With r2SCAN+rVV10, we obtain for zinc-blende CdSe (space group F-43m) a formation energy of -0.7 eV/atom. When CdSe (α, P63mc) is measured, the formation enthalpy is -136.4 kJ/mol, or -0.7068 eV/atom (298.15 K, emf).

With r2SCAN+U, we obtain for BaLa$_{2}$VO$_{5}$ (space group Immm) a formation energy of -3.2 eV/atom.

Calculations on rock salt titanium carbide (space group Fm$\bar{3}$m) with MS-B86bl yield a formation energy of -0.9 eV/atom. As measured, it has a formation enthalpy of -43.85 kcal/mol, or -0.9508 eV/atom (298 K).

Calculations on KRhS$_{2}$ (space group P$\bar{3}$m1) with RPA@r2SCAN yield a formation energy of -1.0 eV/atom.

With r2SCAN+rVV10, we obtain for Y$_{6}$Ge$_{2}$Te$_{3}$S (space group C2/m) a formation energy of -1.6 eV/atom.

Calculations on CaFe$_{4}$Sn$_{6}$ (space group I$\bar{4}$2m) with r2SCAN meta-GGA yield a formation energy of 0.0 eV/atom.

With r2SCAN meta-GGA, we obtain for YPd$_{2}$CuAl$_{4}$ (space group R$\bar{3}$m) a formation energy of -0.6 eV/atom.

Calculations on a substitutionally disordered alloy of W$_{0.238}$Zr$_{0.762}$S$_{2}$ (space group P$\bar{3}$m1) with r2SCAN+rVV10 yield a formation energy of -1.5 eV/atom.

Calculations on Sc$_{2}$HfCuAu$_{2}$Zn$_{3}$ (space group Amm2) with r2SCAN meta-GGA yield a formation energy of -0.5 eV/atom.

With RPA@PBEsol, we obtain for VFeNi$_{2}$ (space group P4/mmm) (remark: doubtful: it includes the strain energy of another functional's geometry) a formation energy of -0.1 eV/atom.

Calculations on CuZn$_{2}$(AsO$_{4}$)$_{2}$ (space group P$\bar{1}$) with r2SCAN meta-GGA yield a formation energy of -1.4 eV/atom.

With MS2, we obtain for CaSnSSe (space group Pmm2) (remark: doubtful: it includes the strain energy of another functional's geometry) a formation energy of -1.3 eV/atom.

With r2SCAN+U+rVV10, we obtain for Fe12Si2O21(OH)2 (space group C2) a formation energy of -1.8 eV/atom.

With r2SCAN+U, we obtain for CeYbSi2O7 (space group C2) a formation energy of -3.5 eV/atom.

Calculations on LaRu$_{2}$BGe$_{2}$ (space group P4/mmm) with HSE06 hybrid DFT (remark: doubtful: it includes the strain energy of another functional's geometry) yield a formation energy of -0.7 eV/atom.

With PET-OMAD-S (machine-learned potential), we obtain for HfZrCS (space group P-6m2) a formation energy of -1.5 eV/atom.

With PET-OMAD-S (machine-learned potential), we obtain for In$_{2}$Ga$_{3}$P$_{5}$ (space group R3m) a formation energy of -0.3 eV/atom.

With vdW-DF-cx, we obtain for AgZn2AlTe4 (space group I-42m) (remark: doubtful: it includes the strain energy of another functional's geometry) a formation energy of -0.3 eV/atom.

Calculations on LaY2SnN (space group P4/mmm) with r2SCAN meta-GGA yield a formation energy of -1.1 eV/atom.

Calculations on NaSc2F7 (space group Cmmm) with r2SCAN meta-GGA yield a formation energy of -4.0 eV/atom.

Calculations on thallium bismuth telluride (space group R$\bar{3}$m) with revPBE+D3 yield a formation energy of -0.3 eV/atom.

With GGA-PBEsol, we obtain for YSc$_{2}$InN (space group P4/mmm) a formation energy of -1.2 eV/atom.

With GGA-PBE, we obtain for bismuth oxyselenide (space group I4/mmm) a formation energy of -1.0 eV/atom. Measurements on it find a formation enthalpy of -437.7 kJ/mol, or -0.9072 eV/atom (298 K, temperature dependence of measured decomposition pressure).

With HSE06 hybrid DFT, we obtain for Cd3ZnSSe3 (space group Amm2) a formation energy of -0.8 eV/atom.